Simulation summary

LiZn3Se4 (I-42m) was studied in r²SCAN+rVV10, where its net magnetic moment equals 0.00 μB/atom. Ga2 Se2 Te1 (I41md) (-2% strain applied along the [001] axis) was studied in HSE06, where its volume equals 29.0 Å³/atom. Measurements on unstrained Ga2 Se2 Te1 (I41md) find a volume of 28.26 Å³/atom (diffraction). Ca1 Co4 P4 Y1 (P4/mmm) was studied in r²SCAN, where its net magnetic moment equals 0.31 μB/atom. Within PBEsol, ordered Hg0.6Zn0.4Te (I-4m2) (-2.4% strain applied along the [001] axis) is found to have a volume of 31.6 Å³/atom. Ga2 Ni4 V3 (P-3m1) was studied in r²SCAN, where its shear modulus equals 54.7 GPa, its Young's modulus equals 150 GPa, its Poisson ratio equals 0.37, its density equals 8.07 g/cm³, its hydrostatic bulk modulus equals 197 GPa and its universal anisotropy index equals 8.7. Co4 P4 S3 Se1 (R3) was studied in PBE0-1/3, where its calculated band gap equals 3.25 eV. Within r²SCAN, MnPd4In (C2/m) is found to have a volume of 15.7 Å³/atom. Within M06-SX, W at the Ni position (W_Ni) (site 1 of 2) in La4 Ni3 O8 (I4/mmm) (site fraction 1/6) is found to have a net spin moment of the cell of 7.996 μB. F at the Se position (F_Se) in Ba1 Hg1 Se2 (Pmc21) (crystallographic site 2b, atomic coordinates (0.5, 0.02, 0.28)) was studied in r²SCAN+rVV10 with HSE06 band edges, where its zero phonon line (hole capture at charge -1) equals 0.85 eV, its relaxation energy (hole capture at charge -1) equals 0.55 eV, its mean phonon energy (hole capture at charge -1) equals 11 meV, its lower bound on the Huang Rhys factor (hole capture at charge -1) equals 51.5 and its classical barrier to nonradiative capture (hole capture at charge -1) equals 0.04 eV. The La-Ga pair (La_Zr–Ga_Zr) in monoclinic ZrO2 was studied in HSE06 (remark: the host may rearrange around Ga_Zr–La_Zr(0)), where its binding energy (positive if they attract) (Ga_Zr(0) + La_Zr(0) → Ga_Zr–La_Zr(0)) equals 1.98 eV. Within r²SCAN, Cu1 Mg5 Pd4 (P4/mmm) is found to have a field gradient Vzz (Cu) of 0.03 ×10²¹ V/m². Within r²SCAN+U, Nb3 O24 P6 V1 (P1) is found to have an elastic constant (C11) of 161 GPa, an elastic constant (C12) of 46.0 GPa, an elastic constant (C13) of 56.6 GPa, an elastic constant (C22) of 156 GPa, an elastic constant (C23) of 55.7 GPa and an elastic constant (C33) of 69.7 GPa.